DFT results

Li12SnSb3 [Pm-3m, cubic]
functional: DFT-r2SCAN
net moment: 0.0 μB/atom

MnV3O5 [P-1, triclinic]
functional: r2SCAN+U
largest atomic moment: 3.95 μB
magnetisation: 0.24 T
lead of parallel spins over the best other order: -104.1 meV per magnetic atom

Ge3STe2 [I4/mmm]
functional: PET-OMAD-S (machine-learned potential)
lowest optical phonon at the zone centre (negative if imaginary): -140.0 cm⁻¹

Li3Mn4Ni4Ge4 [P-43m, cubic]
functional: DFT-r2SCAN
energy of formation: -0.3 eV/atom

L21 Cu2HfAl
functional: DFT-r2SCAN
net moment: 0.0 μB/atom

rubidium ferrite (RbFeO2) [Ama2, orthorhombic]
functional: DFT-r2SCAN
largest atomic moment: 3.46 μB
magnetisation: 0.00 T
lead of parallel spins over the best other order: -517 meV per magnetic atom
measured: RbFeO2 (Pbca): ordered moment 3.925 μB (for Fe, neutron powder diffraction)

wurtzite-derived Zn3MoN4
functional: DFT-HSE06
theoretical band gap: 3.4 eV

zinc germanium nitride (ZnGeN2) [R3m, rhombohedral], (11-20) surface plane, 6.4-Å-thick slab
functional: DFT-PBE
theoretical band gap: 0.7 eV
measured: bulk ZnGeN2 (Pna21): band gap 3.2 eV (powder, diffuse reflectance at room temperature)

Ti3Ga [I4/mmm, tetragonal]
functional: DFT-r2SCAN
density: 5.44 g/cm³
states at Fermi level: 0.769 per eV per atom

EuNi2Sb2 [I4/mmm, tetragonal]
functional: DFT-r2SCAN
net moment: 0.0 μB/atom

H3PO2 [P21212]
functional: DFT-PBE
density: 1.48 g/cm³
energy above competing phases: 64 meV/atom
cohesive energy: 3.73 eV/atom
measured: H3PO2 (phase not stated): density 1.49 g/cm³ (298 K)

Cu2HgI4 [P-42m]
functional: DFT-r2SCAN
energy of formation: -0.3 eV/atom

NiSnWO6 [P312, trigonal]
functional: r2SCAN+U
volume: 11 Å³/atom

B1 calcium sulfide, under uniaxial strain of +2% in the [001] direction, other dimensions fixed
functional: B3LYP
remark: doubtful: it includes the strain energy of another functional's geometry
energy relative to the unstrained cell: 0.323 meV/atom

MoTiN2 [P-6m2, hexagonal], using the HfTiN2 cell parameters
functional: DFT-r2SCAN
resistivity times mean free path, ρλ (in the basal plane): 9.842 10⁻¹⁶ Ω m²
resistivity times mean free path, ρλ (along c): 8.962 10⁻¹⁶ Ω m²

YAg2 [I4/mmm], on the lattice of ScAg2
functional: DFT-PBE
lowest optical phonon at the zone centre (negative if imaginary): 137.9 cm⁻¹

HfCuIn [F-43m, cubic]
functional: DFT-PBE
density: 9.89 g/cm³
energy above competing phases: 57 meV/atom
cohesive energy: 4.22 eV/atom
states at Fermi level: 0.126 per eV per atom

ordered AlAs0.5Sb0.5 [P-4m2, tetragonal], (001) biaxial strain, ε = +2%
functional: DFT-PBEsol
lattice constant a: 4.267 Å
lattice constant c: 5.799 Å
density: 3.942 g/cm³
mean distance to the nearest neighbour: 2.550 Å
shortest distance from Al to its first shell of neighbours: 2.519 Å
longest distance from Al to its first shell of neighbours: 2.643 Å

ordered Hf0.5Ti0.5IrSn [P-6, hexagonal]
functional: DFT-r2SCAN
net moment: 0.0 μB/atom

La2GeSiO7 [Cm]
functional: DFT-PBE
energy of formation: -2.8 eV/atom

Li2SrS2 [P-3m1]
functional: r2SCAN+rVV10
net moment: 0.0 μB/atom

GaIBr2Cl2 [P2/c, monoclinic]
functional: DFT-HSE06
theoretical least direct gap: 2.91 eV

CoNiAs2 [P-3m1]
functional: DFT-r2SCAN
volume: 14 Å³/atom

γ-titanium aluminide, pressurized to 15 GPa
functional: DFT (LDA)
lowest optical phonon at the zone centre (negative if imaginary): 310.7 cm⁻¹